UO2(SeO3) (P21/m): calculated and measured properties

Formation energy
- calculated, rVV10: -2.212 eV/atom
- calculated, r²SCAN+D4: -2.237 eV/atom
- calculated, PBE: -2.065 eV/atom
- calculated, r²SCAN+rVV10: -2.232 eV/atom
- calculated, HSE06+D3: -2.181 eV/atom
- calculated, r²SCAN+D3(BJ): -2.214 eV/atom
- expt.: -1522.2 kJ/mol, or -2.2538 eV/atom (formation enthalpy, 298.15 K)
- expt.: -1520 kJ/mol, or -2.251 eV/atom (formation enthalpy, 298.15 K, National Bureau of Standards evaluation of thermochemical measurements)
- expt.: -1522 kJ/mol, or -2.2535 eV/atom (formation enthalpy, 298.15 K)

Volume
- calculated, HSE06+D3: 14.8 Å³/atom
- calculated, r²SCAN+D4: 15.1 Å³/atom
- calculated, r²SCAN+rVV10: 14.8 Å³/atom
- calculated, r²SCAN+D3(BJ): 15.06 Å³/atom
- calculated, r²SCAN+D3(BJ)-ATM: 15.18 Å³/atom
- calculated, rVV10: 15.31 Å³/atom
- calculated, PBE: 16.99 Å³/atom
- expt.: 15.22 Å³/atom (diffraction)